Simulation summary

RhNpRuO6 in P-31c by r²SCAN+U -> energy above hull 148 meV/atom, density 8.67 g/cm³
Sn$_2$SBrCl in P2/c by r²SCAN+rVV10 -> electron density of states mass 0.36 m_e, effective density of conduction states at 300 K 5.4e+18 per cm³, distance to the next conduction band 0.69 eV, hole mass 0.31 m_e, hole density of states mass 0.39 m_e, effective density of valence states at 300 K 6e+18 per cm³
Sr$_2$PtHfO$_6$ in C2/m by DFT (r2SCAN) -> energy above hull 0.0 meV/atom, cohesive energy 5.97 eV/atom, density 8.27 g/cm³, formation energy with spin-orbit coupling -2.714 eV/atom
monoclinic Cs₂Li₂UTe₄ in C2/m by hybrid DFT (HSE06) -> calculated band gap 1.7 eV
K$_2$Bi$_2$O$_5$ in P1 by DFT (r2SCAN) -> elastic Debye temperature 204.9 K
Th$_2$Rh$_5$Ge$_2$ in P4/mmm by DFT (r2SCAN) -> calculated band gap with spin-orbit coupling 0.00 eV
InAlSb2 in R3m, Sb on In's site, in the growth that favours it most by r²SCAN+rVV10 with HSE06 band edges -> formation energy with Fermi level at valence band top (charge +2) 0.64 eV, formation energy with Fermi level at valence band top (charge +1) 0.93 eV, formation energy with Fermi level at valence band top (charge 0) 1.65 eV, formation energy with Fermi level at valence band top (charge -1) 2.83 eV, formation energy with Fermi level at valence band top (charge -2) 4.05 eV
SrLaZnSbO$_6$ in Pc by QSGW -> calculated band gap 5.9 eV
ZrCrAs in Pnma by HISS -> net moment 0.0 μB/atom
Sc$_4$AgGa$_3$ in P4/mmm by DFT (r2SCAN) -> states at the Fermi level 0.58 per eV per atom
CaScZn$_4$ in Pmmm, +1% biaxial strain in the (001) plane by hybrid DFT (HSE06) -> density of states within about 0.2 eV of the Fermi level 0.452 states/eV per atom, energy relative to the unstrained cell 1.498 meV/atom, mean in-plane stress, positive in tension 1.181 GPa
cubic GaSb by r²SCAN+rVV10, at 300 K with vibrations -> volume 29 Å³/atom
InBr3 in C2/m by r²SCAN+rVV10 -> isochoric specific heat at 298 K 0.273 J/(g K)
AgYTe$_2$(100)/monoclinic ZrO$_2$(111) by r²SCAN+rVV10 with HSE06 band edges -> valence offset (film less substrate) 3.37 eV, conduction offset (film less substrate) -0.394 eV
Sr$_2$ZnSb$_2$ in Ibam, Sn$_\text{Sb}$ defect, 1 in 12 by hybrid DFT (HSE06) -> substitution energy 1.7 eV
F-43m GaP(110) on F-43m GaAs(110) by r²SCAN+rVV10 with HSE06 band edges -> valence offset (film less substrate) -0.59 eV
amorphous 43.1SiO$_2$·56.9PbO by r²SCAN+rVV10 (remark: a learned potential made the glass; this method failed its lab check; its conductivities tend to be low) -> Allen-Feldman thermal conductivity (100 K) 0.239 W/(m K), Allen-Feldman thermal conductivity (150 K) 0.298 W/(m K), Allen-Feldman thermal conductivity (200 K) 0.340 W/(m K), Allen-Feldman thermal conductivity (250 K) 0.369 W/(m K), Allen-Feldman thermal conductivity (400 K) 0.420 W/(m K), Allen-Feldman thermal conductivity (500 K) 0.438 W/(m K)
La$_2$Fe$_2$Si$_2$B in C2/m by DFT (r2SCAN) -> calculated band gap 0.0 eV
BaSr$_2$Y$_6$O$_{12}$ in P$\bar{6}$, at 300 K by DFT (r2SCAN) -> frequency below which heat is carried in 100 nm grains (50%) 93 cm-1, frequency below which heat is carried in 100 nm grains (90%) 230 cm-1
Pt$_3$Bi$_4$Te$_2$ in P31m, Br$_\text{Te}$ defect, 1 in 6 by DFT (r2SCAN) -> substitution energy 0.1 eV
BaNb$_3$S$_6$ in P6$_3$/mcm by DFT (r2SCAN) -> permittivity at 633 nm (ε1) 12, permittivity at 633 nm (ε2) 3.1
(111) cubic Laves phase CaNi$_2$ surface, a half-occupied layer of Ni termination above Ca by DFT (r2SCAN) -> tensile surface stress averaged over directions 2.5 N/m
Cs$_2$S$_2$O$_6$ in P6$_3$mc by r²SCAN+rVV10 -> volume 19 Å³/atom; vs expt.: volume = 20.19 Å³/atom (diffraction)
BaLaAlTiO$_6$ in F$\bar{4}$3m by DFT (r2SCAN) -> energy of formation -3.5 eV/atom